Calculated properties

At the PET-OMat-S (machine-learned potential) level, cubic Zr3TiN4 [Pm-3m] shows a mean atomic volume of 11.6 Å³/atom.
According to GGA-PBE, kesterite copper zinc silicon selenide has a theoretical electronic band gap of 0.53 eV. Experimentally, Cu2ZnSiSe4 (orthorhombic, wurtzite-derived, Pmn21) has a band gap of 2.2 eV.
At the PET-OMAD-S (machine-learned potential) level, ScBi [Fm-3m] (on the lattice of ScSb) shows a Voigt–Reuss–Hill shear modulus of 40.28 GPa, a modulus of elasticity (Hill average) of 104.0 GPa, a C11 of 201.7 GPa, a C12 of 23.13 GPa, a C44 of 22.09 GPa and a VRH Poisson's ratio of 0.290.
At the r²SCAN level, tetragonal Rb2CuF4 [I4/mmm] shows a theoretical Eg (direct) of 0.99 eV.
According to PET-OMAD-S (machine-learned potential), hcp Mg [P63/mmc] (+3% biaxial strain in the (10-10) plane) has a mean atomic volume of 23.4 Å³/atom. In experiments on unstrained Mg (P63/mmc), the volume is 23.24 Å³/atom (diffraction).
At the AM05 level, tetragonal ZrSnS4 [I-4] shows a mean atomic volume of 29.9 Å³/atom.
At the PBE+D3(BJ) level, B1 calcium sulphide (+2.4% axial strain in the [001] direction) shows a mean atomic volume of 22.7 Å³/atom. Experiment gives unstrained CaS (Fm-3m) a volume of 23.03 Å³/atom (diffraction).
At the GFN1-xTB (tight binding) level, tetragonal B3N2P [I-4m2] (remark: without LO-TO splitting) shows a highest optical phonon frequency at Γ of 989 cm^-1.
At the r²SCAN level, tetragonal Li8SnSi [P4/m] shows a theoretical electronic band gap of 0.00 eV.
At the GGA-PBE level, orthorhombic SrLuCuS3 [Cmcm] shows a ρ of 5.48 g cm⁻³, a formation energy with respect to competing phases of -46 meV atom⁻¹ and an E_coh per atom of 4.75 eV atom⁻¹.
According to GGA-PBEsol, InAlN2 [P3m1] has a mean atomic volume of 12.9 Å³/atom.
At the r²SCAN level, hexagonal La2Ni2AsP [P-6m2] shows a magnetic moment of 0.00 Bohr magnetons per atom.